DFT results

Compound & Symmetry & Case & Theory & Remark & Result & measured \\
\hline
MgNi4O5(O2)2 & P2/c & - & r²SCAN+U shifted to the HSE06 gap & - & calculated absorption onset relative to the band gap 0.26 eV; direct optical absorption onset E$_{onset}$ at 10 μm⁻¹ 1.86 eV; ideal solar cell efficiency for a 0.5 μm thick absorber with direct absorption only 22.4 % & - \\
CoRh2Zn & P4/mmm & - & r²SCAN with spin–orbit coupling & - & magnetocrystalline anisotropy energy per unit volume 0.95 MJ/m³; magnetic anisotropy energy (MAE) 0.31 meV per magnetic atom; μ₀H_K 2.8 T; magnetic hardness parameter 1.28; upper bound on (BH)_max 145 kJ/m³; spin contribution to the magnetization 0.85 T & - \\
Ba$_2$Ga$_3$Sn & Fmmm, #69 & - & r2SCAN meta-GGA & - & absorptive part of the interband relative permittivity at 3 eV 14; absorptive part of the interband relative permittivity at 5 eV 7.7 & - \\
In$_5$Sb$_3$Te$_3$ & Pmm2, #25 & - & PET-OMat-S (machine-learned potential) & - & mean atomic volume 38.1 A^3/atom & - \\
RbNaTaBr$_6$ & P$\bar{3}$1c, #163 & - & r²SCAN+rVV10 & - & magnitude of e²qQ/h at the Na site 0.604 MHz; frequency of the uppermost Na NQR line 0.305 MHz; main component V$_{zz}$ of the EFG tensor at Ta 26.2 ×10²¹ V/m²; η$_Q$(Ta) 0.03; magnitude of e²qQ/h at the Ta site 2012 MHz; frequency of the uppermost Ta NQR line 431 MHz & - \\
Sb$_4$As$_2$Se$_3$ & C2/m, #12 & - & r²SCAN+rVV10 & - & mean Bader basin volume V$_{Bader}$ of Sb 24.5 Å^3; mean Bader basin volume V$_{Bader}$ of As 30.9 Å^3; mean Bader basin volume V$_{Bader}$ of Se 29.7 Å^3 & - \\
Y2Cu4GaAl3 & P-4m2 & Ge substituting for Ga, 1 in 4 & r²SCAN+rVV10 & - & substitution energy E$_{sub}$ -0.07 eV & - \\
LaRhPdGe$_2$ & P4/nmm, #129 & - & r2SCAN meta-GGA & - & unscreened free-carrier plasma energy ħω_p 4.08 eV; lowest principal unscreened plasma frequency 2.06 eV; energy of the lowest plasmon mode 13.62 eV; −ε′/ε″ (633 nm) 0.11; solar absorptance α$_s$ (opaque) 43 %; luminous transmittance T$_{lum}$ for a 10 nm thin film 31 % & - \\
SrCu$_2$Zn$_5$ & Immm, #71 & - & r2SCAN meta-GGA & - & C$_{44}$ 16.7 GPa; C$_{55}$ 29.0 GPa; C$_{66}$ 36.1 GPa & - \\
HfHTeCl & R3m, #160 & - & r²SCAN+rVV10 shifted to the HSE06 gap & - & calculated absorption onset relative to the band gap 0.27 eV; direct optical absorption onset E$_{onset}$ at 10 μm⁻¹ 2.63 eV; optical absorption coefficient for vertical transitions at a wavelength of 589 nm 0.00 per μm; ideal solar cell efficiency for a 0.5 μm thick absorber with direct absorption only 10.2 % & - \\
Rb5AsSe4Cl2 & Amm2 & - & r²SCAN+rVV10 & - & ΔE(VB1–VB2) 0.18 eV & - \\
LiBS$_2$O$_8$ & Pc, #7 & - & r2SCAN meta-GGA & - & formation energy per atom -1.77 eV per atom & - \\
Mg$_3$AgCu$_2$ & P4/mmm, #123 & neutral Cu-site vacancy (VCu), calculated in a cell of 24 atoms & r2SCAN meta-GGA & - & DOS within ~0.4 eV of E$_F$ 0.309 states/eV per atom & - \\
BaPb$_4$S$_5$ & Immm, #71 & - & HSE06 hybrid DFT & - & calculated band gap 1.57 eV & - \\
BaAgPoF & P4/nmm, #129 & start: HSE06 & G0W0 from HSE06 with spin-orbit coupling & - & calculated band gap 1.53 eV & - \\
Li$_2$B$_2$Se$_5$ & C2/c, #15 & - & r²SCAN with spin–orbit coupling & - & intrinsic Seebeck coefficient at 900 K -397 μV/K & - \\
Hg$_4$SeS$_3$ & P3$_2$21, #154 & - & r²SCAN+rVV10 & - & net magnetic moment μ 0.00 μB/atom & - \\
amorphous Al$_{0.5}$N$_{0.5}$ & - & Sn on the Al site (SnAl) & HSE06 hybrid DFT & this method missed its lab check in oxides; a learned potential made the glass & standard deviation of the vertical 0 → +1 trap level above the valence band edge, taken over sites 0.49 eV; standard deviation of the vertical 0 → -1 trap level above the valence band edge, taken over sites 0.50 eV; standard deviation of the vertical -1 → 0 trap level above the valence band edge, taken over sites 0.62 eV & - \\
Ca2Bi & P4/nmm & - & HSE06 hybrid DFT & - & calculated band gap 0.00 eV & - \\
TaSi2 on Si(001), with segregated Ag & - & - & r2SCAN meta-GGA & - & interfacial energy γ 1.60 J/m^2 & - \\
RuV2O6 & P21/c & - & r²SCAN+U+rVV10 & - & maximum on-site magnetic moment 1.13 μ_B; magnetization 0.26 T; energy gain of the FM state over the most stable alternative spin configuration -27 meV per magnetic atom & - \\
ScGaO$_3$ & Pna2$_1$, #33 & - & r²SCAN+rVV10, for one domain at 0 K & - & magnitude of d$_{33}$ along [001] 2.9 pC/N & - \\
Al$_2$GeO$_5$ & Cmcm, #63 & - & r2SCAN meta-GGA & - & 2p orbital population per O atom (occupied states) 5.1; occupied O 2p band centre relative to the VBM -2.50 eV & - \\
MgCo$_5$ & P$\bar{6}$2m, #189 & - & AM05 & - & mean atomic volume 11.2 A^3/atom & - \\
La2CrO6 & C2/c & - & BEEF-vdW & doubtful: it includes the strain energy of another functional's geometry & formation energy per atom -2.90 eV per atom & - \\
GaAsSeS$_3$ & P1, #1 & calculated at 300 K & r²SCAN+rVV10 & - & lattice contribution to the thermal conductivity along a within one grain of size 100 nm 2.2 W/m-K; b-axis lattice thermal conductivity of a single 100 nm grain 2.3 W/m-K; intragranular κ$_{lat}$ along the c axis (grain size 100 nm) 2.8 W/m-K & - \\
KZn₂(BO₃)Cl₂ & No. 155 & K vacancy, at the defect's most favorable μ limit & r²SCAN with HSE06 band edges & - & defect formation energy with E$_F$ halfway between the VBM and CBM 0.41 eV & - \\
LiNi2Sn & Fm-3m & - & r2SCAN meta-GGA & - & calculated band-gap energy (incl. SOC) 0.00 eV & - \\
Na$_2$ZnGeO$_4$ & Pc, #7 & - & r²SCAN+rVV10 & - & mean atomic volume 13.1 A^3/atom & volume 13.26 Å³/atom (diffraction) \\
CaSrSb & I4/mmm, #139 & - & MS-PBEl & - & calculated band gap 0.00 eV & - \\
Co$_2$RhPt$_3$ & Cmmm, #65 & - & r2SCAN meta-GGA & - & net magnetic moment μ 1.07 μB/atom & - \\
Rb$_2$CaCd$_2$Te$_4$ & C2/m, #12 & - & r²SCAN+rVV10 & - & mean atomic volume 35.6 A^3/atom & - \\